compound, space group, case, functional, remark, result, experiment
orthorhombic BaAg2Se2 (barium silver selenide), "Pnma, No. 62", -, HSE06, -, calculated least direct gap 1.14 eV; calculated band gap with spin-orbit coupling 1.11 eV, -
orthorhombic Na2ZnSi2O6, "Fdd2, No. 43", absolute temperature 300 K, r²SCAN, -, frequency below which heat is carried in 100 nm grains (50%) 68 cm-1; frequency below which heat is carried in 100 nm grains (90%) 350 cm-1, -
orthorhombic HfGe (hafnium germanide), "Immm, No. 71", at the lattice parameters of TaGe, MS2, -, density of states within about 0.2 eV of the Fermi level 0.864 states/eV per atom; mean Fermi velocity 3.932 10⁵ m/s, -
monoclinic Cu2Al2TeSe3, "C2, No. 5", "Al_Cu defect, at the chemical potential limit most favorable to the defect", r2SCAN with HSE06 band edges, further charges may be stable, formation energy with Fermi level at valence band top (charge +2) -0.32 eV; formation energy with Fermi level at valence band top (charge 0) 2.41 eV; formation energy with Fermi level at valence band top (charge -1) 5.05 eV; formation energy with Fermi level at valence band top (charge -2) 7.08 eV, -
orthorhombic Sc-Ni-Pt compound Sc6NiPt5, "Cmmm, No. 65", -, r²SCAN, -, colour CIELAB (L*) 75; colour CIELAB (a*) 0.00; colour CIELAB (b*) 32; colour CIELAB (C*) 32, -
trigonal SrZn2As2 (strontium zinc arsenide), "P-3m1, No. 164", -, HSE06, -, calculated least direct gap 1.10 eV; calculated band gap with spin-orbit coupling 0.99 eV; density 5.40 g/cm³; energy above competing phases -96 meV/atom, -
orthorhombic NbIrSi (niobium iridium silicide), "Pnma, No. 62", -, r²SCAN, -, density 11.72 g/cm³; mean distance to the nearest neighbour 2.493 Å; lattice constant a 6.436 Å; lattice constant b 3.788 Å; lattice constant c 7.282 Å; mean distance from Ir to its 4 nearest neighbours 2.416 Å, "a = 6.413, b = 3.795, c = 7.277 Å (diffraction, on the paper's own axes)"
orthorhombic InSe2O5F, "C2221, No. 20", -, r²SCAN, -, "electrons per atom (filled shells, In 5s) 0.5; band centre from the valence band top (filled shells, In 5s) -5.66 eV; electrons per atom (filled shells, In 5p) 0.7; band centre from the valence band top (filled shells, In 5p) -4.16 eV; electrons per atom (filled shells, Se 4p) 2.1; band centre from the valence band top (filled shells, Se 4p) -4.65 eV", -
stannite-type Cu2CdSiTe4, -, -, "AMSET without the carriers' screening of phonons (r2SCAN's bands fitted to HSE06's, with spin-orbit coupling)", -, share of polar phonons in the pure crystal's scattering of holes at 300 K 93 %; ratio of the best axis's peak power factor with holes at 300 K by AMSET to the worst axis's at that doping 1.0; peak power factor with holes at 300 K by AMSET along the best axis 14.7 μW/(cm K²); conductivity with 10¹⁹ holes per cm³ at 300 K by AMSET 188 S/cm; mobility with 10¹⁹ holes per cm³ at 300 K by AMSET 118 cm²/(V s), -
tetragonal Ca-Mn-Ga compound CaMn4Ga8, "I4/mmm, No. 139", -, r²SCAN, -, states at the Fermi level 0.42 per eV per atom, -
SrPoS3, Pna21, -, r2SCAN+rVV10, -, mean Bader charge (Sr) 1.57 e; mean Bader charge (Po) 1.46 e; mean Bader charge (S) -1.01 e, -
TaNi12Ge3, P4/mmm, -, r²SCAN, -, interband ε2 (3 eV) 15; interband ε2 (5 eV) 8.9, -
NaScO2 (0001)/BaPbO3 (110) interface, -, -, r2SCAN+rVV10, -, work of separation 1.13 J/m²; shortest distance across 2.20 Å; interface dipole -3.56 eV, -
β-magnesium molybdate, -, "P_O defect (site 1 of 5), 1 out of 32", HSE06, -, substitution energy 7.35 eV, -
cubic Si7C, "P-43m, No. 215", (100)-oriented surface, r²SCAN, -, surface energy 1.34 J/m², -
TiNbRu2, P4/mmm, -, r²SCAN, -, states at the Fermi level 0.71 per eV per atom, -